Computed values

Crystal & Space group & Functional & Bulk modulus K at the HSE06 level [GPa] & Shear modulus calculated with the HSE06 hybrid functional [GPa] & Elastic modulus E at the HSE06 level [GPa] & lab value \\
\hline
ScAlO$_{3}$ perovskite & - & DFT-HSE06 & 229 & 131 & 330 & bulk modulus 218 GPa (isothermal equation of state from diffraction to 5.2 GPa), shear modulus 140 GPa (perovskite, isotropic aggregate value) \\
AgCdAlTe$_{3}$ & #20 & DFT-HSE06 & 42.9 & 17 & 44 & - \\